When the Ag$_{4}$P$_{2}$S$_{7}$(11$\bar{1}$) surface (#15) (top layer Ag, then S) is calculated with DFT-r2SCAN, the vertical relaxation of surface silver (negative towards the centre of the slab) is -0.70 angstrom. When the magnesium titanium tantalum oxide Mg$_{2}$TiTa$_{2}$O$_{8}$ (#15) is calculated with r2SCAN+U, the formation energy per atom is -3.1 eV per atom. When intermetallic Ba$_{2}$SrAg$_{6}$ (#191) is calculated with DFT-r2SCAN, the elastic tensor component C$_{11}$ is 73.4 GPa, the elastic tensor component C$_{12}$ is 42.6 GPa, the elastic tensor component C$_{13}$ is 23.9 GPa, the elastic tensor component C$_{33}$ is 41.1 GPa and the elastic tensor component C$_{44}$ is 18.2 GPa. We ran DFT-r2SCAN on A15 Mo$_{3}$Ga and found that its incompressibility is 245 GPa. When tetragonal Cs₂Cd₂AsBr₃ (No. 115) is calculated with DFT-HSE06, the computed energy gap is 1.8 eV. We ran DFT-r2SCAN on the sodium calcium chloride Na$_{4}$CaCl$_{6}$ (#63) and found that its 3p orbital population per Cl atom (occupied states) is 5.8 and its occupied Cl 3p band centre relative to the VBM is -1.08 eV. When the Ir 4f XPS peak of intermetallic Ir$_{5}$Sn$_{7}$ (#107) (reference: iridium, in space group 225) is calculated with DFT-r2SCAN, the binding energy E$_{B}$ (E$_{F}$ = 0) is 59.93 eV, the core-level ΔE$_{b}$ is -0.87 eV, the initial-state component of the XPS chemical shift is -1.15 eV and the final-state screening contribution to the chemical shift is 0.28 eV. We ran DFT-r2SCAN on the chromium manganese gallium nitride CrMnGaN (#164) and found that its net magnetization is 0.0 μB per atom. We ran DFT-r2SCAN on intermetallic Ba$_{2}$Mg$_{3}$Ag (#166) and found that its incompressibility is 25 GPa. When intermetallic Zr$_{2}$Au$_{2}$InAl (#6) is calculated with DFT-r2SCAN, the 4d orbital population per Zr atom (occupied states) is 3.0, the occupied Zr 4d band centre relative to the VBM is -1.85 eV, the 5d orbital population per Au atom (occupied states) is 9.4, the occupied Au 5d band centre relative to the VBM is -5.35 eV, the 5s orbital population per In atom (occupied states) is 1.2 and the occupied In 5s band centre relative to the VBM is -5.54 eV. We ran r2SCAN+SOC on K2LiPaS4 (P2/m) and found that its VB spin splitting is 0.00 meV, its valence-band linear Rashba/Dresselhaus spin-splitting coefficient is 0.00 eV Å, its magnitude of the conduction-band spin splitting is 0.00 meV and its spin-splitting coefficient α$_{CB}$ is 0.00 eV Å. We ran HSE06+SOC on the magnesium molybdenum oxide Mg$_{2}$Mo$_{3}$O$_{8}$ (#186) and found that its ratio of a-axis electrical conductivity to relaxation time at 900 K without doping is 0.00020 ×10¹⁸ per Ω m s and its intrinsic c-axis conductivity per unit relaxation time (σ$_{c}$/τ) at T = 900 K is 3.2e-05 ×10¹⁸ per Ω m s. We ran r2SCAN+D4 on C4H8N2O2S (P-1) (remark: doubtful) and found that its effective mass of electrons is 3.73 m0. We ran r2SCAN+rVV10 on the bismuth gallium telluride BiGaTe (#6) and found that its elastic tensor component C$_{44}$ is 7.3 GPa, its elastic tensor component C$_{55}$ is 4.7 GPa, its elastic tensor component C$_{66}$ is 21.1 GPa, its elastic tensor component C$_{15}$ is 1.9 GPa, its elastic tensor component C$_{25}$ is -2.6 GPa and its elastic tensor component C$_{35}$ is -0.7 GPa. We ran DFT-r2SCAN on intermetallic YPdAl$_{3}$ (#11) and found that its CIE 1976 lightness is 80, its CIELAB red-green coordinate a* is 0.00, its CIELAB b* (+ yellow, − blue) is 4 and its CIELAB chroma C* is 4. When the yttrium iridium aluminum germanide Y$_{2}$IrAl$_{4}$Ge$_{2}$ (#139) is calculated with DFT-r2SCAN, the T$_{c}$ (μ* = 0.10) is 0.00 K and the T$_{c}$ (μ* = 0.16) is 0.00 K. When the scandium hafnium bismuth antimonide Sc$_{2}$Hf$_{2}$BiSb (#107) is calculated with DFT-r2SCAN, the position of the reflectivity dip is 510 nm and the dip reflectance is 35 %. When the strontium cadmium oxide SrCd$_{3}$O$_{4}$ (#167) is calculated with PBE0, the computed lowest direct bandgap is 1.69 eV, the calculated density is 7.25 g/cm^3 and the energy above the lowest-energy combination of other phases is 41 meV per atom. We ran DFT-r2SCAN on the thallium barium rhenium oxide TlBa$_{2}$ReO$_{6}$ (#148) and found that its effective mass of holes in the a–b plane is 0.69 m0 and its effective hole mass along the crystallographic c axis is 0.85 m0. When rhombohedral perovskite LaAlO$_{3}$ is calculated with DFT-r2SCAN, the 5d orbital population per La atom (occupied states) is 1.1, the occupied La 5d band centre relative to the VBM is -2.56 eV, the 4f orbital population per La atom (occupied states) is 0.2, the occupied La 4f band centre relative to the VBM is -1.60 eV, the 3p orbital population per Al atom (occupied states) is 0.6 and the occupied Al 3p band centre relative to the VBM is -3.87 eV. When intermetallic Ru$_{4}$FeAl$_{3}$ (#123) is calculated with r2SCAN+SOC, the net magnetization is 0.0 μB per atom. We ran DFT-HSE06 on the strontium lanthanum tantalum oxide Sr$_{2}$LaTaO$_{6}$ (#148) (cell parameters taken from Ca$_{2}$LaTaO$_{6}$) and found that its computed min. direct gap is 5.739 eV. When intermetallic Ce$_{5}$Mg$_{41}$ (#87) is calculated with DFT-r2SCAN, the 5d orbital population per Ce atom (occupied states) is 3.1, the band center ε_5d − E$_{F}$ of occupied Ce states is -1.22 eV, the 4f orbital population per Ce atom (occupied states) is 1.1 and the band center ε_4f − E$_{F}$ of occupied Ce states is -0.64 eV. When CuTi$_{2}$SbO$_{6}$ (#2) is calculated with r2SCAN+rVV10, the calculated density is 5.35 g/cm^3, the energy above the lowest-energy combination of other phases is 80 meV per atom and the cohesive energy per atom is 5.81 eV per atom. We ran r2SCAN+U on the scandium hafnium vanadium oxide ScHfV$_{2}$O$_{6}$ (#1) and found that its E above hull is 36 meV per atom, its calculated density is 6.20 g/cm^3 and its spin-orbit-corrected formation energy per atom is -3.178 eV per atom. We ran r2SCAN+rVV10 with HSE06 band edges on Li on Be's site in BeCdSn2As4 (I-4) and found that its transition level ε(-/0) measured from the VBM is 0.02 eV and its transition level ε(-/0) measured down from the CBM is 0.81 eV. We ran r2SCAN+D3(BJ) on the lithium copper oxide Li$_{5}$CuO$_{4}$ (#2) and found that its mean atomic volume is 9 Å³/atom. We ran DFT-r2SCAN on the calcium zirconium tungsten nitride Ca$_{3}$Zr$_{3}$WN$_{8}$ (#166) and found that its mean net atomic charge of Ca from Bader analysis is 1.47 e, its mean net atomic charge of Zr from Bader analysis is 2.34 e, its mean net atomic charge of W from Bader analysis is 2.57 e and its mean net atomic charge of N from Bader analysis is -1.75 e. When intermetallic Mg$_{8}$RhZn$_{2}$ (#12) is calculated with DFT-r2SCAN, the mean net atomic charge of Mg from Bader analysis is 1.39 e, the mean net atomic charge of Rh from Bader analysis is -5.07 e and the mean net atomic charge of Zn from Bader analysis is -3.05 e. When a dilute Mg solute in MgZr15Si16 (Cm) is calculated with DFT-r2SCAN, the dopant solution energy is 0.53 eV, the dopant solution enthalpy ΔH$_{sol}$ at the solid solubility limit is 0.83 eV, the volume change per dopant atom is 0.2 Å³ and the solute-vacancy binding energy is 0.19 eV. We ran PBEsol+DMFT at 600 K with a fixed double counting on the calcium molybdenum oxide Ca$_{3}$Mo$_{2}$O$_{7}$ (#9) (double counting: fixed, bands: pbesol, kelvin: 600) and found that its magnetic-ion share of the DMFT DOS at the gap edge where that share is smaller (0 if gapless or if a wide band sets the gap) is 0.00 %. When the bismuth gallium oxide Bi$_{2}$Ga$_{4}$O$_{9}$ (#55) is calculated with DFT-HSE06, the optical permittivity ε$_{opt}$ is 4.08, the refr. index is 2.02, the Δn is 0.061, the normal-incidence reflectance below the band gap is 0.114 and the electronic polarisability is 23.7 Å³ per formula unit. In the lab, it shows a refractive index of 2.089 (at 580 nm, least principal value, prism method).